We ran RPA@r2SCAN on In2ZnSiO6 (R3, #146) and found that its energy of formation is -2.1 eV per atom.
When VLiP2Se6 (C2, #5) is calculated with r2SCAN+rVV10, the exfoliation energy is 16.9 meV/Å².
We ran DFT-r2SCAN on AlClF4 (P2_1/c, #14) and found that its shear modulus is 34 GPa and its Young's modulus is 78 GPa.
We ran HSE06 + SOC on n-type carriers in 2H-molybdenum(IV) selenide and found that its Seebeck coefficient at 900 K (doping 1e+18 per cm³) is -746 μV/K, its Seebeck coefficient at 900 K (doping 1e+19 per cm³) is -549 μV/K, its Seebeck coefficient at 900 K (doping 1e+20 per cm³) is -353 μV/K and its Seebeck coefficient at 900 K (doping 1e+21 per cm³) is -170 μV/K.
When Ga4PAs2Sb (P-4m2) is calculated with DFT-PBEsol, the lowest optical phonon at the zone centre (negative if imaginary) is 51.44 cm⁻¹.
When K2SnAs2S6 (P-3) (at 300 K) is calculated with r2SCAN+rVV10, the lattice thermal conductivity is 1.6 W/(m K), the isotopically pure lattice thermal conductivity is 1.6 W/(m K), the lattice thermal conductivity in 100 nm grains is 1.3 W/(m K), the lattice thermal diffusivity is 1.1 mm²/s, the isochoric heat capacity is 1.51 MJ/(m³ K) and the heat capacity weighted anharmonic linewidth percent of frequency is 3.2.
We ran DFT-r2SCAN on GaSbO4 (P21/c) (at 300 K) and found that its cubic forces at classical thermal displacements percent of harmonic is 12, its four phonon percent of heat carrying phonons scattering is 5 and its tunnelling percent of conductivity is 2.
We ran r2SCAN+rVV10 on In2(C2O4)(SeO3)2·4H2O (P-1, #2) and found that its electrons per atom (filled shells, In 5s) is 0.6, its band centre from the valence band top (filled shells, In 5s) is -5.75 eV, its electrons per atom (filled shells, In 5p) is 0.8, its band centre from the valence band top (filled shells, In 5p) is -4.38 eV, its electrons per atom (filled shells, H 1s) is 0.4 and its band centre from the valence band top (filled shells, H 1s) is -7.07 eV.
Measurements on PtCo (P4/mmm) find an ordered moment of 1.7 μB (for Co, on a powder). When L10 PtCo (P4/mmm, #123) (-0.5% axial strain in the [001] direction) is calculated with DFT-r2SCAN, the density of states within about 0.2 eV of the Fermi level is 0.761 states/eV per atom, the mean Fermi velocity is 4.472 10⁵ m/s, the spin polarisation near the Fermi level is -61.50 %, the largest spin moment on one atom is 2.164 μB, the energy relative to the unstrained cell is 0.275 meV/atom and the uniaxial stress, positive in tension is -1.224 GPa.
We ran DFT-HSE06 on a neutral O self-interstitial in Ti5O (C2/c, #15) (36-atom supercell) and found that its density of states within about 0.4 eV of the Fermi level is 0.458 states/eV per atom.
When PmAsO4 (I4_1/amd, #141) is calculated with r2SCAN shifted to the HSE06 gap, the refractive index at 589 nm (across c) is 1.78 and the refractive index at 589 nm (along c) is 1.87.
We ran r2SCAN+rVV10 on RuS2(100)/Cu3TaSe4(100) and found that its shortest distance across is 2.27 Å.
We ran r2SCAN+U on CrMn7La2Ca6O24 (P-1, #2) and found that its electrons per atom (filled shells, Cr 3d) is 4.1, its band centre from the Fermi level (filled shells, Cr 3d) is -2.53 eV, its electrons per atom (filled shells, O 2p) is 5.0 and its band centre from the Fermi level (filled shells, O 2p) is -3.35 eV.
When ordered ZnSnAs0.5P1.5 (C2, #5) is calculated with HSE06 + SOC, the undoped Seebeck coefficient with scattering by density of states (900 K) is -749 μV/K.
We ran r2SCAN+rVV10 on InScSe3 (P2_1/m, #11) and found that its density is 5.05 g/cm³, its energy above competing phases is 12 meV/atom and its cohesive energy is 4.31 eV/atom.
When Ni15Mg2Sr2 (R-3m, #166) is calculated with DFT-r2SCAN, the resistivity times mean free path along worst axis is 17.1 ×10⁻¹⁶ Ω m² and the spin polarisation of current is 56 %.